Calculated properties

Q: What does r2SCAN give for ordered CdTe0.5S0.5 (I-42d, No. 122)?
A: The r²SCAN bandgap excluding SOC is 1.22 eV.

Task: estimate the r2SCAN result for ZnIr3Rh4 (C2/m, No. 12).
Answer: Rh 4d partial density of states at the Fermi level per eV per Rh atom 0.73, Ir 5d partial density of states at the Fermi level per eV per Ir atom 0.86 and Zn 3d partial density of states at the Fermi level per eV per Zn atom 0.018

Task: estimate the r2SCAN+U+rVV10 result for NiAl2Br8 (C2/c).
Answer: asymptotic Curie temperature -1.3 K

Task: estimate the HSE06 result for NH4FeBr3 (P1).
Answer: maximum magnitude of the atomic-sphere moment μ(Fe) 3.62 μ_B

Q: What does r2SCAN+rVV10 give for Ag3TeS (P-1)?
A: The G is 10 GPa and the Young's modulus E is 27 GPa.

Task: estimate the r2SCAN result for LuRb3BrCl5 (P1, No. 1).
Answer: unit-cell parameter a 7.487 Å, unit cell dimension b 7.693 Å, length of lattice vector c 8.054 Å, density ρ 3.250 g/cm³ and mean nearest-neighbour (NN) spacing 2.803 Å

Q: What does r2SCAN give for ReOs2Al3Ge2 (P4/mmm)?
A: The G is 149 GPa and the Young's modulus E is 364 GPa.

Q: What does r2SCAN give for Sn8Co7 (P2/m, No. 10)?
A: The net μ_spin (SOC) is 6.25 μB per formula unit.

Q: What does r2SCAN+rVV10 with HSE06 band edges give for Ni on W's site in 2H-WS2 (P63/mmc)?
A: The unpaired-spin count for q = 0 is 0.00, the unpaired-spin count for q = -1 is 1 and the unpaired-spin count for q = -2 is 0.00.

Q: What does r2SCAN give for a neutral Vac_O center in indium vanadate-I (8j site at (0.14, 0.35, 0.03), O-rich conditions)?
A: The formation energy E_f is 4.16 eV.

Task: estimate the r2SCAN result for TaNi6Ga (P4/mmm).
Answer: G 107 GPa, Young's modulus E 277 GPa, Poisson's ratio ν 0.29, density ρ 10.9 g/cm³, modulus of hydrostatic compression 222 GPa and universal elastic anisotropy index 0.56

Q: What does r2SCAN give for silica (SiO2) (P6322, No. 182)?
A: The V/N is 15.7 Å³/atom.
As measured, SiO2 (P3121) has a volume of 12.62 Å³/atom (diffraction).

Task: estimate the r2SCAN shifted to the HSE06 gap with spin–orbit coupling result for PaPb2AgS5 (Cmc21, No. 36).
Answer: refractive index n_a at 589 nm 3.43, refractive index n along [010] at λ = 589 nm 3.38 and refractive index along the c axis at 589 nm 3.08

Q: What does r2SCAN give for Be2MgSe3 (Cmc21, No. 36)?
A: The formation energy per atom is -1.08 eV atom⁻¹.

Task: estimate the r2SCAN result for Bi6Ti6Zr (P6/mmm, No. 191).
Answer: G 54.9 GPa, Young's modulus E 138 GPa, Poisson's ratio ν 0.25, density ρ 9.65 g/cm³, modulus of hydrostatic compression 93.0 GPa and universal elastic anisotropy index 0.17

Task: estimate the r2SCAN with spin–orbit coupling result for C23H13NO2 (P21/m).
Answer: spin-orbit-induced spin splitting in the valence band 0.00 meV, linear-in-k valence-band spin-splitting parameter 0.00 eV Å, conduction-band spin splitting 0.00 meV and coefficient α of the linear-in-k spin splitting in the conduction band 0.00 eV Å